tetragonal scheelite BiVO4 (I41/a) (-0.8% biaxial strain in the (001) plane) was studied in r2SCAN+SOC, where its volume per atom equals 13 Å³/atom. In the lab, unstrained BiVO4 (Pbcn) shows a volume of 13.51 Å³/atom (diffraction). Fe3Pb8F24 (P-1) was studied in r2SCAN+U, where its volume per atom equals 15 Å³/atom. Experimentally, Fe3Pb8F24 (P-1) has a volume of 14.64 Å³/atom (diffraction). Within DFT (r2SCAN), 3C-silicon carbide (F-43m) is found to have a volume per atom of 10 Å³/atom. Measurements on it find a volume of 10.35 Å³/atom (diffraction). PtRuFeNb (Pmmm) was studied in DFT (r2SCAN), where its volume per atom equals 15 Å³/atom.